First-principles data

| crystal | space group | case | theory | remark | result | measured |
|---|---|---|---|---|---|---|
| a-LaAlO3 | - | O monovacancy, mean value for the sites sampled | HSE | this method missed its lab check; a learned potential made the glass | ε_vert(+2→+1) − E_VBM 4.99 eV; Ec − E_vert(+2→+1) 0.27 eV; ε_vert(+1→+2) − E_VBM 1.93 eV; Ec − E_vert(+1→+2) 3.34 eV; ε_vert(+1→0) − E_VBM 4.88 eV; Ec − E_vert(+1→0) 0.39 eV | - |
| BaAgScS3 | P21/m | holes | r2SCAN with spin–orbit coupling | The undoped crystal's own electrons and holes change the coefficient by 10 μV/K or more up to 10¹⁸ per cm³ at 900 K, and the second set's often at heavier doping and lower temperature too. Those values hang on the gap, and on giving electrons and holes the same relaxation time. r2SCAN usually makes a gap too narrow. HSE06 gives these bands a gap of 1.66 eV | 300 K Seebeck coefficient when doped to 1e+18 carriers per cubic centimeter 514 μV K⁻¹; 300 K Seebeck coefficient when doped to 1e+19 carriers per cubic centimeter 319 μV K⁻¹; 300 K Seebeck coefficient when doped to 1e+20 carriers per cubic centimeter 146 μV K⁻¹; 300 K Seebeck coefficient when doped to 1e+21 carriers per cubic centimeter 29 μV K⁻¹ | - |
| brookite TiO2 | Pbca, orthorhombic | - | rigid-ion Morse (force field) | - | volume per atom 10.8 Å³ per atom | volume = 10.72 Å³/atom (diffraction) |
| Mg4ZrTiO8 | P-1, triclinic | - | HSE | - | theoretical smallest direct gap 4.692 eV | - |
| TiPt2Au | P4/mmm | - | r²SCAN | - | ε2^inter(0.5 eV) 7.4; ε2^inter(0.75 eV) 9.2; ε2^inter(1 eV) 13; ε2^inter(1.25 eV) 25; ε2^inter(1.5 eV) 31; ε2^inter(2 eV) 28 | - |
| CaCrF5 | P21/c, monoclinic | - | r2SCAN+U | - | width of the fully spin-polarized energy window below the VBM 2.06 eV; conduction band edge splitting ΔEc between spin channels 1.37 eV | - |
| Na4H2O2BrCl | Pm | -3% uniaxial strain along [010], other dimensions held | optB88-vdW | - | theoretical smallest direct gap 3.502 eV | - |
| TeSe2 | P1 | - | r2SCAN+rVV10 | without LO-TO splitting | highest-frequency Γ mode without LO–TO splitting 222 cm⁻¹ | - |